Computed values

Q: What does r2SCAN+rVV10 give for TaBS (#166)?
A: The E above hull is 17 meV per atom, the cohesive energy (E_coh) is 6.95 eV atom⁻¹, the density of states at the Fermi energy is 0.15 per eV per atom, the γ_band is 1.08 mJ/(mol K²), the density is 8.85 g cm⁻³ and the SOC-corrected formation energy is -1.034 eV atom⁻¹.

Task: estimate the first-order quasi-harmonic phonons in HSE06 (with r2SCAN's k-mesh correction) result for Y2AlTe (#63).
Answer: HSE06 bulk modulus (Reuss average) at 300 K 62.5 GPa, HSE06 average coefficient of linear thermal expansion between 300 and 1000 K 11.4 ×10⁻⁶ K⁻¹, average linear thermal expansion coefficient at 300 K (HSE06) 10.9 ×10⁻⁶ K⁻¹, thermodynamic Grüneisen parameter at 300 K calculated with the HSE06 hybrid functional 1.43, constant-pressure heat capacity C_p at 300 K (HSE06) 97.6 J/(mol K) and (∂P/∂T)_V at 300 K (HSE06) 2.10 MPa/K

Q: What does r2SCAN meta-GGA give for Y2AuZn3Al4 (P-4m2)?
A: The E above hull is 38 meV per atom, the cohesive energy (E_coh) is 3.56 eV atom⁻¹, the density of states at the Fermi energy is 0.31 per eV per atom, the γ_band is 7.3 mJ/(mol K²), the density is 6.08 g cm⁻³ and the SOC-corrected formation energy is -0.524 eV atom⁻¹.

Task: estimate the r2SCAN meta-GGA result for Si2BAs (I-42d).
Answer: vibrational entropy at 50 K 2.8 J/(mol K), vibrational entropy at 100 K 14.0 J/(mol K), vibrational entropy at 200 K 42.8 J/(mol K), vibrational entropy at 298 K 69.2 J/(mol K), vibrational entropy at 600 K 128.0 J/(mol K) and vibrational entropy at 1000 K 176.4 J/(mol K)

Task: estimate the r2SCAN meta-GGA result for Cu2Al3 (Cu → Zn substitution at 2 of 8 Cu sites).
Answer: volume change vs. the unreacted elements 5.78 %, formation enthalpy -0.0963 eV/atom and decomposition energy (compound minus competing phases) 0.049 eV/atom

In the lab, KTaO3 (Pm-3m) shows a linear thermal expansion coefficient of 6.7 10⁻⁶/K (cubic perovskite, single crystal), a Grüneisen parameter of 1.3 (perovskite, single crystal, 298 K) and a heat capacity of 100 J/(mol K) (powder, 303.15 K, differential scanning calorimetry).
Task: estimate the DFT-LDA result for KTO (KTaO3) (#221) (input structure in space group P4mm).
Answer: average linear thermal expansion coefficient at 300 K 4.337 ×10⁻⁶ K⁻¹, thermodynamic Grüneisen parameter γ_th at 300 K 1.065, C_p at 300 K 100.55 J/(mol K) and entropy S at T = 298.15 K 108.10 J/(mol K)

Task: estimate the r2SCAN meta-GGA result for Co2RuIr (I-4m2).
Answer: E above hull 144 meV per atom, cohesive energy (E_coh) 5.60 eV atom⁻¹, density of states at the Fermi energy 1.14 per eV per atom, γ_band 10.72 mJ/(mol K²), density 13.68 g cm⁻³ and SOC-corrected formation energy 0.112 eV atom⁻¹

Q: What does r2SCAN meta-GGA give for Sr3Zn8Ga3 (#12)?
A: The E above hull is 78 meV per atom, the cohesive energy (E_coh) is 2.12 eV atom⁻¹, the density of states at the Fermi energy is 0.36 per eV per atom, the γ_band is 12.0 mJ/(mol K²) and the density is 5.92 g cm⁻³.

Q: What does r2SCAN meta-GGA give for Sr2IrSi2 (#12)?
A: The E above hull is 91 meV per atom, the cohesive energy (E_coh) is 4.65 eV atom⁻¹, the density of states at the Fermi energy is 0.34 per eV per atom, the γ_band is 4.00 mJ/(mol K²), the density is 5.89 g cm⁻³ and the SOC-corrected formation energy is -0.630 eV atom⁻¹.

Q: What does PBEsol+DMFT give for hexagonal nickel nitride (Ni3N) (+0.5% axial strain in the [1-100] direction)?
A: The electronic specific heat coefficient C_el/T is 7.976 mJ/(mol K²).

Q: What does PET-OMAD-S (machine-learned potential) give for TiCoSi (#62)?
A: The min. optical phonon freq. at Γ (imag. as negative) is 126.7 1/cm, the average linear thermal expansion coefficient at 300 K is 7.924 ×10⁻⁶ K⁻¹, the thermodynamic Grüneisen parameter γ_th at 300 K is 1.493, the C_p at 300 K is 65.16 J/(mol K) and the entropy S at T = 298.15 K is 67.65 J/(mol K).

Q: What does r2SCAN meta-GGA give for Zr3CuS (#63)?
A: The E above hull is 18 meV per atom, the cohesive energy (E_coh) is 5.59 eV atom⁻¹, the density of states at the Fermi energy is 0.97 per eV per atom, the γ_band is 11.45 mJ/(mol K²) and the density is 6.39 g cm⁻³.

Q: What does r2SCAN, harmonic, at constant volume give for Sr2Zr7O16 (#148)?
A: The r2SCAN harmonic phonon heat capacity at 298 K is 482 J/(mol K).

In experiments on Sb2Te3 (R-3m), the heat capacity is 30.767 cal/(mol K) (298 K).
Task: estimate the r2SCAN+rVV10 result for rhombohedral antimony(III) telluride (Sb2Te3).
Answer: constant-pressure heat capacity at 300 K 124.5 J/(mol K) and specific heat (300 K) 0.199 kJ/(kg K)

Q: What does r2SCAN+rVV10 give for Ba4OI6 (#186)?
A: The vibrational entropy at 50 K is 126 J/(mol K), the vibrational entropy at 100 K is 270 J/(mol K), the vibrational entropy at 200 K is 441 J/(mol K), the vibrational entropy at 298 K is 547 J/(mol K), the vibrational entropy at 600 K is 736 J/(mol K) and the vibrational entropy at 1000 K is 876 J/(mol K).

Task: estimate the r2SCAN meta-GGA result for Sr6PtAu5 (#65).
Answer: E above hull 65 meV per atom, cohesive energy (E_coh) 3.57 eV atom⁻¹, density of states at the Fermi energy 0.62 per eV per atom, γ_band 17.5 mJ/(mol K²), density 8.74 g cm⁻³ and SOC-corrected formation energy -0.753 eV atom⁻¹

Q: What does PBEsol+DMFT give for TiV2Mn3 (#123)?
A: The electronic specific heat coefficient C_el/T is 19.332 mJ/(mol K²).

Task: estimate the r2SCAN meta-GGA result for Fe7Co (#10).
Answer: E above hull 17 meV per atom, cohesive energy (E_coh) 4.72 eV atom⁻¹, density of states at the Fermi energy 0.63 per eV per atom, γ_band 11.84 mJ/(mol K²) and density 8.06 g cm⁻³

Q: What does PBEsol+DMFT give for Fe2PtAl3 (#123) (+1% axial strain in the [100] direction)?
A: The electronic specific heat coefficient C_el/T is 18.984 mJ/(mol K²).

Task: estimate the r2SCAN meta-GGA result for Zr3Ni4Bi2Sb2 (#121).
Answer: isochoric molar heat capacity at 50 K 75 J/(mol K), isochoric molar heat capacity at 100 K 175 J/(mol K), isochoric molar heat capacity at 200 K 242 J/(mol K), isochoric molar heat capacity at 298 K 260 J/(mol K), isochoric molar heat capacity at 600 K 271 J/(mol K) and isochoric molar heat capacity at 1000 K 273 J/(mol K)

Q: What does PBEsol+DMFT give for TiW2Al9 (#69)?
A: The electronic specific heat coefficient C_el/T is 10.31 mJ/(mol K²).

Task: estimate the r2SCAN meta-GGA result for SrGa (#62).
Answer: E above hull 27 meV per atom, cohesive energy (E_coh) 2.79 eV atom⁻¹, density of states at the Fermi energy 0.74 per eV per atom, γ_band 3.50 mJ/(mol K²) and density 4.17 g cm⁻³

Q: What does r2SCAN meta-GGA give for MnFe6Ge (#187)?
A: The E above hull is 127 meV per atom, the cohesive energy (E_coh) is 4.33 eV atom⁻¹, the density of states at the Fermi energy is 0.52 per eV per atom, the γ_band is 9.76 mJ/(mol K²) and the density is 7.91 g cm⁻³.

Task: estimate the r2SCAN meta-GGA result for RhPd2Sb4 (C2/m).
Answer: E above hull 50 meV per atom, cohesive energy (E_coh) 3.81 eV atom⁻¹, density of states at the Fermi energy 0.37 per eV per atom, γ_band 6.02 mJ/(mol K²), density 8.85 g cm⁻³ and SOC-corrected formation energy -0.406 eV atom⁻¹